Computed values

amorphous silver-germanium-tellurium-selenium (18 at.% Ag, 27 at.% Ge, 30 at.% Te and 25 at.% Se) | r²SCAN+rVV10 (remark: a learned potential made the glass) | density d: 5.85 g/cm³
La4RhZn (F-43m) | DFT-r2SCAN | mean Bader atomic volume of lanthanum: 29.0 Å^3 | mean Bader atomic volume of rhodium: 29.1 Å^3 | mean Bader atomic volume of zinc: 29.2 Å^3
LaPd (Cmcm) | DFT-r2SCAN | bulk modulus K: 70 GPa
FexY1−xPd3 (x = 0.75) (Pm-3m), random substitutional alloy | DFT-r2SCAN | average magnitude of the local Fe spin moment (atomic spheres): 3.59 μ_B | average magnitude of the local Pd spin moment (atomic spheres): 0.26 μ_B
2H-YCuO2 (P63/mmc) | DFT-r2SCAN | a: 3.533 Å | unit-cell parameter c: 11.33 Å | ρ_calc: 5.002 g/cm³ | mean nearest-neighbor separation: 1.927 Å [lab value: a = 3.522, c = 11.42 Å (powder)]
ErSi/GaAs(110) stack | r²SCAN with HSE06 band edges (remark: this method failed a lab check: a barrier's change between two contacts on one III–V crystal; this method failed a lab check: a barrier's change between two nitrides or other such compounds on Si or Ge; 4f levels left out) | n-type Schottky barrier height: 0.55 eV | p-type Schottky barrier height: 0.68 eV
AuGaSe2 (P42/m), electrons | r²SCAN + spin-orbit coupling | (PF/τ)_max (300 K, abs(S) ≥ 100 μV/K): 3.7 ×10¹⁰ W/(m K² s) | (PF/τ)_max (600 K, abs(S) ≥ 100 μV/K): 15 ×10¹⁰ W/(m K² s)
ScMgCo4 (F-43m) | r²SCAN + spin-orbit coupling | orbital moment of Sc for a-axis magnetisation: -0.012 μ_B | orbital moment of Co for a-axis magnetisation: 0.081 μ_B
TiRh4Al5 (P4/mmm) | DFT-r2SCAN | ρ_calc: 7.151 g/cm³ | mean nearest-neighbor separation: 2.593 Å | a: 2.955 Å | unit-cell parameter c: 15.81 Å | avg. NN distance at the Ti site (12 neighbors): 2.863 Å
Li2CdNpF8 (I-4) | r²SCAN shifted to the HSE06 gap | long-wavelength refractive index: 1.54 | electronic dielectric constant: 2.37 | refractive index at 589 nm: 1.55 | long-wavelength birefringence: 0.023 | double refraction for 589 nm light: 0.025 | V-number: 73
CuHgH2F6 (P21/c) | r²SCAN shifted to the HSE06 gap | long-wavelength refractive index: 1.51 | electronic dielectric constant: 2.29 | refractive index at 589 nm: 1.53 | long-wavelength birefringence: 0.139 | double refraction for 589 nm light: 0.147 | V-number: 53
ZrSi2 (Cmcm) | DFT-HSE06 | lowest zone-center optical phonon frequency (negative if imaginary): 157.7 cm^-1
Ag2PSe5 (P1) | r²SCAN+rVV10 | E_f: 0.0 eV/atom
ordered Ga0.25Al0.75N (Pm) | DFT-r2SCAN | hydrostatic pressure coefficient of the energy gap: 39.8 meV/GPa | computed ∂Eg/∂(ln V): -8.27 eV | computed volume deformation potential of the minimum direct band gap: -8.27 eV | bulk modulus B: 208 GPa
diamond cubic Si (Fd-3m), P on Si's site next to interstitial Si | DFT-HSE06 (remark: P_Si–Si_i(-1) has rearranged away from the named sites) | defect magnetic moment μ in the q = -1 state: 0 μ_B
cubic Au(111) on hexagonal SrPd5(10-10) | r²SCAN+rVV10 | ideal work of separation: 2.60 J/m² | shortest distance across the interface: 2.57 Å | contact potential difference: -0.10 eV
Sn3O4 (tritin tetraoxide) (P42/mbc), at 300 K | DFT-r2SCAN | heat-carrier mean free path (median): 88 nm | thermal-conductivity-weighted median phonon group velocity: 2.3 km s⁻¹ | median τ of heat-carrying phonons: 33 ps
La2Bi4O9 (C2) | r²SCAN + spin-orbit coupling | largest principal value of the undoped σ/τ tensor at 900 K: 0.00017 ×10¹⁸ per Ω m s | undoped σ/τ along the second-best conducting axis at 900 K: 6.5e-05 ×10¹⁸ per Ω m s | σ3/τ (undoped, 900 K): 1.2e-05 ×10¹⁸ per Ω m s
Ca2PdO4 (Pbam), N_{O}, site 4g at 0.21 0.05 0 | DFT-HSE06 | E(0/-) - E_VBM: 1.88 eV | E_CBM - E(0/-): 0.56 eV
VSb3(PO4)4 (Pm) | r²SCAN+U shifted to the HSE06 gap | computed absorption threshold measured from the band-gap energy: 1.23 eV | direct absorption edge (α = 10 μm⁻¹): 4.67 eV | linear absorption coefficient (direct transitions, 589 nm): 0.00 per μm | ideal solar cell efficiency for a 0.5 μm thick absorber with direct absorption only: 2.3 %
ordered Hf0.25Zr0.75C (Pm-3m) | DFT-r2SCAN | distance between the nearest hafnium and carbon atoms: 2.35 Å | distance between the nearest zirconium and carbon atoms: 2.35 Å
SrMg2Se4(103) slab (Immm) | r²SCAN+rVV10 | γ_surf: 0.5 J/m²
Ba2CaO3 (P-3m1) | DFT-r2SCAN | Ba-projected ⟨ωph⟩: 100 cm^-1 | Ca-projected ⟨ωph⟩: 181 cm^-1 | O-projected ⟨ωph⟩: 256 cm^-1
SnVTe4 (C2/m) | r²SCAN+rVV10 | computed band gap including spin-orbit coupling: 0.00 eV
umangite (Cu3Se2) | DFT-r2SCAN | ε2^inter(3 eV): 4.6 | ε2^inter(5 eV): 7.7
a-Ta-Ge-Zn-Al-O (cation ratio Ta:Ge:Zn:Al = 58:25:9:8) | r²SCAN+rVV10 (remark: a learned potential made the glass; this method failed its lab check; its conductivities tend to be low) | AF thermal conductivity at 300 K: 0.652 W m-1 K-1 | thermal diffusivity (300 K): 0.295 mm²/s
Ba3Sr4O7(011) slab (Immm), terminated by half a layer of O, with Sr, O, Sr, O and Ba beneath | DFT-r2SCAN | empty surface state depth below EC: 0.33 eV | tensile surface stress τ averaged over in-plane directions: 0.3 N/m
Zr3PtCu2Al3 (P-62m) | PBEsol + spin-orbit coupling | Tc with μ* = 0.10: 0.00 K | Tc with μ* = 0.16: 0.00 K
BaP8 (P-1), negative charge carriers (e⁻) | r²SCAN + spin-orbit coupling (remark: The undoped crystal's own electrons and holes change the coefficient by 10 μV/K or more up to 10¹⁸ per cm³ at 900 K, and the second set's often at heavier doping and lower temperature too. Those values hang on the gap, and on giving electrons and holes the same relaxation time. r2SCAN usually makes a gap too narrow. HSE06 gives these bands a gap of 1.44 eV) | maximum PF/τ at 300 K: 9.4 ×10¹⁰ W/(m K² s) | maximum PF/τ at 600 K: 21 ×10¹⁰ W/(m K² s)
Ca6Ag2Zn (Fmmm) | DFT-r2SCAN | plasma frequency ωp: 4.19 eV | square root of the mean-square Fermi velocity: 5.05 ×10⁵ m/s | resistivity–mean free path product (ρλ): 15.7 ×10⁻¹⁶ Ω m² | lowest Drude plasma frequency: 4.02 eV | ωp,max: 4.28 eV | resistivity–mean free path product along the best axis: 15.2 ×10⁻¹⁶ Ω m²
α-anhydrous magnesium sulfate | HSEsol | atomic volume: 11 Å³/atom [lab value: volume 10.96 Å³/atom (4 K, diffraction)]
K2NdTmS4 (P2/m) | DFT-HSE06 (remark: 4f levels left out) | computed Eg^dir: 3.13 eV